What is the first ionisation energy of holmium? It is 6.02 eV. The first ionisation energy of the neodymium atom is 5.53 eV. Mercury's first ionisation energy is 10.44 eV. Tables give the first ionisation energy of selenium as 9.75 eV. The element actinium has a first ionisation energy of 5.38 eV. Lead's first ionisation energy is 7.42 eV.